Simulation summary

- BaZn3Al2 (Pnma): DFT-LDA V/N 19.3 Å³ per atom
- Ta2NiSi2 (P4/mbm): DFT (PBEsol) V/N 14.1 Å³ per atom
- Ca3Pd4Zn4 (Immm): r2SCAN meta-GGA V/N 20.1 Å³ per atom
- Nb11Ru (Immm), +3% uniaxial deformation along [010]: DFT (PBEsol) V/N 17.2 Å³ per atom
- InHfTaO6 (P-31c): r2SCAN meta-GGA V/N 12.3 Å³ per atom
- Ir9O (P21/m): r2SCAN meta-GGA V/N 14.1 Å³ per atom
- Ti6IrGe2 (P-62m): r2SCAN meta-GGA V/N 16.4 Å³ per atom
- LiO (P-62m), +1% uniaxial strain along [1-100]: r2SCAN meta-GGA V/N 8.1 Å³ per atom [experiment: unstrained LiO (P63/mmc): volume = 8.47 Å³/atom (diffraction)]
- AgAlGeTe4 (I-4): HSE06 hybrid DFT V/N 31.7 Å³ per atom
- Ta2.625Ru0.375N5 (Cmcm), random alloy: r2SCAN meta-GGA V/N 12.7 Å³ per atom
- NbNi9Cu2 (P4/mmm): r2SCAN meta-GGA V/N 11.2 Å³ per atom
- YBiSnO6 (P321): r2SCAN+rVV10 V/N 13.3 Å³ per atom
- TbNb6Sn6 (P6/mmm): r2SCAN meta-GGA V/N 21.4 Å³ per atom [experiment: volume = 21.12 Å³/atom (293 K, diffraction)]
- Ra4Ba2Hf5TiO18 (P-3m1): r2SCAN meta-GGA V/N 14.6 Å³ per atom
- tungsten (W): DFT (PBEsol) V/N 15.7 Å³ per atom [experiment: volume = 15.85 Å³/atom (diffraction)]
- NdAu3In3 (Pmmn): r2SCAN meta-GGA V/N 22.7 Å³ per atom
- H5PCl2 (Imm2): r2SCAN+D3(BJ) V/N 18.1 Å³ per atom
- Na2SrSe2 (P-3m1), -1% biaxial strain in the (11-20) plane: DFT (PBEsol) V/N 26.7 Å³ per atom
- Sc4NO3 (Pm-3m): optB86b-vdW V/N 11.0 Å³ per atom
- Tl2HfI6 (R-3): r2SCAN+rVV10 V/N 39.9 Å³ per atom
- LiAgAl2S4 (I-4): DFT (PBEsol) V/N 20.1 Å³ per atom
- SnNbF6 (I4/m): r2SCAN+rVV10 V/N 15.8 Å³ per atom
- InGa7Al2As2Sb8 (Pm): r2SCAN meta-GGA V/N 28.4 Å³ per atom
- Sm2Tc3Si4 (P-1): r2SCAN meta-GGA V/N 16.6 Å³ per atom